When rhombohedral Li4DyEr3S8 [R-3m, no. 166] is calculated with hybrid DFT (HSE06) (remark: 4f levels left out), the theoretical band gap is 2.89 eV.
When monoclinic MgMnV2O6 [C2/c, no. 15] is calculated with hybrid DFT (HSE06), the theoretical band gap is 2.21 eV.
We ran r2SCAN+rVV10 on cubic Nd6ErTe8 [Fm-3m, no. 225] (remark: 4f levels left out) and found that its theoretical band gap is 0.00 eV.
We ran hybrid DFT (HSE06) on Al4PAsSb2 [Amm2] (on the lattice of Ga4PAsSb2) and found that its theoretical band gap is 1.29 eV.
We ran evGW0@r2SCAN on tetragonal AgCuAl2Te4 [I-4, no. 82] (biaxial ε∥ = +1%, (100) plane) and found that its theoretical band gap is 2.03 eV.
We ran DFT (r2SCAN) on rhombohedral lithium hexafluoroantimonate (LiSbF6) [R-3, no. 148] and found that its theoretical band gap is 6.25 eV.
When the (001) orthorhombic MoCoNi2 surface [Cmcm, no. 63] (4.1-Å-thick slab) is calculated with DFT (r2SCAN), the theoretical band gap is 0.00 eV.
When the (110) orthorhombic CaIrGaSn surface [Cmc21, no. 36] (11.8-Å-thick slab) is calculated with HSEsol+SOC, the theoretical band gap is 0.00 eV.
We ran hybrid DFT (HSE06) on YGaO3 [Pm-3m] (on the lattice of LaGaO3) and found that its theoretical band gap is 4.16 eV.
We ran DFT-PBEsol on PdPtAuZn [P4/mmm] (1 + 1 superlattice) and found that its theoretical band gap is 0.00 eV.
When ZnScMo3O8 [Cc] is calculated with hybrid DFT (HSE06), the theoretical band gap is 1.55 eV.
When monoclinic C13H9ClOS [P21, no. 4] is calculated with hybrid DFT (HSE06), the theoretical band gap is 2.88 eV.
When trigonal Mg4CdTe5 [P3m1, no. 156] is calculated with evGW0, the theoretical band gap is 3.12 eV.
When trigonal InBPSb [P3m1, no. 156] (under uniaxial strain of -1.2% in the [1-100] direction) is calculated with DFT (r2SCAN), the theoretical band gap is 0.29 eV.
When AgScO2 [P63/mmc] is calculated with hybrid DFT (HSE06), the theoretical band gap is 3.55 eV. Experiment gives AgScO2 (R-3m) an optical gap of 3.8 eV (powder, diffuse reflectance).
When tetragonal Co2ZrGe2 [I4/mmm, no. 139] (biaxial ε∥ = +0.8%, (110) plane) is calculated with hybrid DFT (HSE06), the theoretical band gap is 0.00 eV.